At the MS-B86bl level, Sr2Mg2ZnAu3Al4 in Cm (remark: doubtful) shows a density of states within about 0.4 eV of the Fermi level of 0.352 states/eV per atom.
According to DFT (r2SCAN), LaCoSiN in P4/nmm has a plasma frequency of 3.41 eV, a rms Fermi velocity of 4.35 ×10⁵ m/s, a resistivity times mean free path of 19.2 ×10⁻¹⁶ Ω m², a lowest plasma frequency of 3.31 eV, a highest plasma frequency of 3.59 eV and a resistivity times mean free path along best axis of 18.0 ×10⁻¹⁶ Ω m².
At the DFT (r2SCAN) level, CsKPdF6 in P3m1 shows a mean Bader basin volume (Cs) of 31.8 Å³, a mean Bader basin volume (K) of 21.2 Å³, a mean Bader basin volume (Pd) of 10.3 Å³ and a mean Bader basin volume (F) of 15.5 Å³.
According to r2SCAN+rVV10, Ni2PtAl3 in P3m1 has a volume of 13.3 Å³ per atom.
At the DFT (r2SCAN) level, Zr4O in R-3 shows a volume of 19.1 Å³ per atom.
According to MACE-MPA-0 (machine-learned potential), HgMg3Te2Se2 in Cmm2 has a transverse speed of sound in a polycrystal of 1.789 km/s and an elastic Debye temperature of 189.0 K.
At the HSE06+SOC level, holes in SrGa4O7 in Pmn21 shows a Seebeck coefficient at 900 K (doping 1e+18 per cm³) of 817 μV/K, a Seebeck coefficient at 900 K (doping 1e+19 per cm³) of 619 μV/K, a Seebeck coefficient at 900 K (doping 1e+20 per cm³) of 420 μV/K and a Seebeck coefficient at 900 K (doping 1e+21 per cm³) of 221 μV/K.
According to DFT (r2SCAN), Ba6In5N in R-3c has a mean Bader basin volume (Ba) of 32.9 Å³, a mean Bader basin volume (In) of 44.0 Å³ and a mean Bader basin volume (N) of 21.1 Å³.
According to r2SCAN with HSE06 band edges, a substitutional Eu impurity at the Bi site in epsilon-Bi2O3 in Pccn has an emission width at 300 K (hole capture at charge -1) of 0.43 eV.
According to r2SCAN+D3(BJ)-ATM, Sc11Ti2Cu13O26 in P1 (far pair) has a net spin moment of the cell of 2 μB and a largest spin moment on one atom of 0.731 μB.
According to DFT (r2SCAN), Co3Ir7 in C2/m has an elastic constant (C44) of 215 GPa, an elastic constant (C55) of 139 GPa, an elastic constant (C66) of 216 GPa, an elastic constant (C15) of 37.9 GPa, an elastic constant (C25) of 4.2 GPa and an elastic constant (C35) of -41.1 GPa.
According to DFT (r2SCAN), Ba2SrIn2 in P-3m1 has a wavelength (dip in reflectance) of 600 nm and a reflectance (dip in reflectance) of 53 %.
According to r2SCANh, BiCdO3 in R3 has a volume of 14.3 Å³ per atom.
At the hybrid DFT (HSE06) level, C13H8CuN4O6 in P-1 shows a theoretical least direct gap of 2.26 eV.
At the DFT (LDA) level, a substitutional O impurity at the F site (4-fold site) in Tl5F3Br2 in C2/m (1 out of 9) (remark: doubtful: it includes the strain energy of another functional's geometry) shows a substitution energy of 2.76 eV.
At the DFT (r2SCAN) level, KSb2(PO4)(SO4)2 in P-1 shows an electron mass (at 15° from a) of 0.71 m_e, an electron mass (at 18° from [1−11]) of 3.8 m_e and an electron mass (at 10° from [1−1−1]) of 14 m_e.
At the r2SCAN+rVV10 level, a (11-20)-oriented PbTe2 surface in P-3m1 shows a surface energy of 0.18 J/m².
At the r2SCAN+U and HSE06 level, Ba2Cr2Ti4O13 in C2/m shows a strongest infrared line of 630 cm-1, a strongest infrared line's intensity of 2705 km/mol, a total infrared intensity of 27759 km/mol and a highest polar longitudinal frequency of 897 cm-1.
At the DFT (r2SCAN) level, Pd5Cu2Au in Immm shows a states at Fermi level with spin-orbit coupling of 0.88 per eV per atom.
According to r2SCAN+rVV10, EuYAgTe3 in Cmcm has an energy of formation of -1.39 eV per atom.
At the DFT (r2SCAN) level, Sc4MgAg in P4/mmm shows a mean Bader charge (Mg) of -0.71 e and a mean Bader charge (Ag) of -1.70 e.
At the r2SCAN+U level, Cu3Co(PO4)4 in Pm shows a gap slope with pressure of -14.9 meV/GPa, a theoretical gap slope with log volume of 0.57 eV, a theoretical least direct gap slope with log volume of 0.54 eV, a log moment slope with log volume of -0.01 and a hydrostatic bulk modulus of 38.3 GPa.
At the r2SCAN+rVV10 level, the (100) surface of Ba6Hf5S16 in I4/mmm (ending in Ba6Hf5S16 over Ba6Hf5S16) shows a filled surface states above valence top of 0.73 eV and a tensile surface stress averaged over directions of 1.0 N/m.
At the DFT (r2SCAN) level, Ca4Al5Ge6 in Cmc21 shows a resistivity times mean free path along worst axis of 103 ×10⁻¹⁶ Ω m².
At the DFT (r2SCAN) level, V2Ru3Cu in P4/mmm shows an energy of formation of -0.23 eV per atom.
At the DFT (r2SCAN) level, Sc4MgCu in P4/mmm shows a quadrupole coupling size (Cu) of 2.21 MHz and a highest NQR line (Cu) of 1.11 MHz.
At the hybrid DFT (HSE06) level, NaLa2AgTe4 in P2/m shows a mean distance from the Ag site to its 6 nearest neighbours of 3.181 Å.
At the r2SCAN+rVV10 level, Y4PdTe2Se in P2/m (remark: metallic, and in good metals electrons carry most of the heat) shows a bulk over shear modulus of 1.97, a longitudinal sound speed of 4.26 km/s, a transverse sound speed of 2.34 km/s, a mean sound speed of 2.61 km/s, a Debye temperature of 260 K and a minimum lattice thermal conductivity of 0.56 W/(m K).
According to optB88-vdW, YNbO4 in I41/amd (under +4.5% shear between [100] and [001]) has a theoretical band gap of 3.88 eV. Experiment gives unstrained YNbO4 (C2/c) a band gap of 4.1 eV (powder, absorption edge and luminescence excitation).
At the r2SCAN+rVV10 level, C26H26S2 in P-1 shows a hole mass (at 2° from a) of 1.1 m_e and a hole mass (at 2° from the normal to the ac plane) of 5.7 m_e.
According to DFT (r2SCAN), Au2ZnIn2 in Pmmn has an energy of formation of -0.23 eV per atom.
At the DFT (r2SCAN) level, NiPt2 in Immm shows a volume of 14.0 Å³ per atom.